Cobalt replacing gold (Co_Au) in Pt₃Au (Pm3̄m, No. 221) (1 in every 8 substituted) was studied in r²SCAN, where its a-axis length equals 3.971 angstrom, its ⟨d⟩ from the doped site to its 12 NNs equals 2.750 angstrom and its volume change per atom equals -1.063 %.

Iodine replacing tellurium (I_Te) (site 2 of 4) in NbMo₃Se₄Te₄ (P3m1, No. 156) (I doping level: 25%) was studied in r2SCAN+rVV10, where its a-axis length equals 3.453 angstrom, its c lattice constant equals 27.36 angstrom, its ⟨d⟩ from the doped site to its 3 NNs equals 2.806 angstrom and its volume change per atom equals 0.468 %.

NbVO5 (Pmn21) was studied in r²SCAN, where its a-axis length equals 3.699 angstrom, its lattice parameter b equals 4.029 angstrom and its c lattice constant equals 12.32 angstrom.

Ca₂Al₂Te₅ (P3̄m1, No. 164) was studied in HSE06+D3, where its a-axis length equals 4.329 angstrom, its c lattice constant equals 18.28 angstrom, its crystallographic density Dx equals 4.322 g/cm3, its avg. NN distance rNN equals 2.751 angstrom, its shortest Te–neighbor distance in the first coordination shell equals 2.501 angstrom and its largest Te–ligand distance in the first coordination shell equals 3.136 angstrom.

Measurements on BiTeCl (P63mc) find a = 4.241 Å. BiTeCl (P63mc) was studied in GGA-PBE, where its a-axis length equals 4.305 angstrom and its c lattice constant equals 13.983 angstrom.

Measurements on LaFeO3 (perovskite, Pnma) find a density of 6.631 g/cm³ (from unit-cell volume). rhombohedral LaFeO₃ (R3̄c, No. 167) was studied in r²SCAN, where its a-axis length equals 5.611 angstrom, its c lattice constant equals 13.44 angstrom, its crystallographic density Dx equals 6.600 g/cm3 and its avg. NN distance rNN equals 2.088 angstrom.

VNi₇ (P6̄m2, No. 187) was studied in GGA-PBEsol, where its a-axis length equals 4.938 angstrom, its c lattice constant equals 3.997 angstrom, its crystallographic density Dx equals 9.085 g/cm3 and its avg. NN distance rNN equals 2.452 angstrom.

Within HSE06, K substituting for Cs in CsHIF7 (P-1) (1 in 4) is found to have an a-axis length of 5.536 angstrom, a lattice parameter b of 8.340 angstrom, a c lattice constant of 8.702 angstrom, a ⟨d⟩ from the doped site to its 16 NNs of 3.258 angstrom and a volume change per atom of -2.505 %.

BaMnOsO₆ (P312, No. 149) (biaxial ε∥ = -1.5%, (0001) plane) was studied in r²SCAN, where its a-axis length equals 5.030 angstrom, its c lattice constant equals 5.841 angstrom, its crystallographic density Dx equals 6.208 g/cm3, its avg. NN distance rNN equals 1.977 angstrom, its shortest Os–neighbor distance in the first coordination shell equals 1.923 angstrom and its largest Os–ligand distance in the first coordination shell equals 1.923 angstrom.

GaAl₂P₂As (I4̄m2, No. 119) (biaxial ε∥ = +1.5%, (001) plane) was studied in r²SCAN, where its a-axis length equals 3.971 angstrom, its c lattice constant equals 16.37 angstrom, its crystallographic density Dx equals 3.353 g/cm3, its avg. NN distance rNN equals 2.398 angstrom, its shortest P–neighbor distance in the first coordination shell equals 2.387 angstrom and its largest P–ligand distance in the first coordination shell equals 2.394 angstrom.

In experiments on PbF2 (Fm-3m), a = 5.927 Å (β, fluorite type). Within rVV10, β-PbF₂ is found to have an a-axis length of 5.976 angstrom.

Within GGA-PBEsol, Ti2TaMo3 (P4mm) is found to have an a-axis length of 3.145 angstrom, a c lattice constant of 9.576 angstrom, a crystallographic density Dx of 9.900 g/cm3 and an avg. NN distance rNN of 2.695 angstrom.

Within r²SCAN, Y substituting for Zr in ZrRu3C (Pm-3m) (1 in 8) is found to have an a-axis length of 4.080 angstrom, a ⟨d⟩ from the doped site to its 12 NNs of 2.938 angstrom and a volume change per atom of 0.577 %.

Experiment gives KTiO(AsO4) (Pna21) a = 13.13, b = 6.581, c = 10.781 Å (diffraction, on the paper's own axes). KTA (KTiO(AsO₄)) was studied in LDA, where its a-axis length equals 12.959 angstrom, its lattice parameter b equals 6.485 angstrom and its c lattice constant equals 10.663 angstrom.

As measured, Fe2Ge3 (P-4c2) has a = 5.599, c = 8.953 Å (single crystal, 298 K, single-crystal X-ray diffraction). Within rev-vdW-DF2, Fe2Ge3 (P-4c2) is found to have an a-axis length of 5.508 angstrom and a c lattice constant of 8.944 angstrom.

Rhenium replacing indium (Re_In) in InAs (1 in every 16 substituted) was studied in r²SCAN, where its a-axis length equals 6.081 angstrom, its ⟨d⟩ from the doped site to its 4 NNs equals 2.405 angstrom and its volume change per atom equals -1.332 %.

GaBr3 (P21/c) was studied in r2SCAN+D3, where its a-axis length equals 8.855 angstrom, its lattice parameter b equals 5.599 angstrom, its c lattice constant equals 10.975 angstrom and its crystallographic angle β equals 107.81 deg.

Within r²SCAN, NbNi2 (Cmcm) is found to have an a-axis length of 7.803 angstrom, a lattice parameter b of 4.491 angstrom, a c lattice constant of 4.442 angstrom, a crystallographic density Dx of 8.972 g/cm3, an avg. NN distance rNN of 2.532 angstrom and a shortest Ni–neighbor distance in the first coordination shell of 2.532 angstrom.

Within r²SCAN, livingstonite HgSb₄S₈ is found to have an a-axis length of 22.127 angstrom, a lattice parameter b of 4.030 angstrom, a c lattice constant of 30.530 angstrom and a crystallographic angle β of 103.90 deg.

Within GGA-PBEsol, In3NSb2 (Cm) (remark: doubtful: the cells may differ in a second way, such as a distortion that only some of them made, so their differences needn't come from the stated change) is found to have an a-axis length of 6.177 angstrom and a β angle of the conventional unit cell of 96.29 deg.

Ba3Pt4Zn7 (P-1) was studied in r²SCAN, where its a-axis length equals 4.441 angstrom, its lattice parameter b equals 8.615 angstrom and its c lattice constant equals 8.750 angstrom.

Within r²SCAN, tin replacing nickel (Sn_Ni) in SrLaNiO₄ (I4mm, No. 107) (1 in every 5 substituted) is found to have an a-axis length of 3.851 angstrom, a c lattice constant of 12.60 angstrom, a ⟨d⟩ from the doped site to its 6 NNs of 2.026 angstrom and a volume change per atom of 3.397 %.

AgGaSO (C2, No. 5) was studied in r²SCAN, where its a-axis length equals 7.799 angstrom, its lattice parameter b equals 9.100 angstrom, its c lattice constant equals 5.120 angstrom, its crystallographic density Dx equals 5.466 g/cm3 and its avg. NN distance rNN equals 2.125 angstrom.

As measured, SrCuSF (P4/nmm) has a = 3.956, c = 8.659 Å (diffraction). Within r²SCAN, SrCuSF (P4/nmm, No. 129) is found to have an a-axis length of 3.935 angstrom, a c lattice constant of 8.662 angstrom, a crystallographic density Dx of 5.008 g/cm3 and an avg. NN distance rNN of 2.431 angstrom.